| Compound | Space group | Case | Theory | V/N [Å³/atom] | experimental value |
|---|---|---|---|---|---|
| Ti4Zn2ON | Amm2 | 1 + 1 superlattice | DFT-PBEsol | 12.3 | - |
| Ba2ZnWO6 | Fm-3m | - | SCAN | 13.3 | volume 13.37 Å³/atom (diffraction) |
| La₃Ir₂Zn | Pnma, orthorhombic | - | DFT-r2SCAN | 25.4 | - |
| GaAl₄As₄Sb | Imm2, orthorhombic | - | DFT-r2SCAN | 24.0 | - |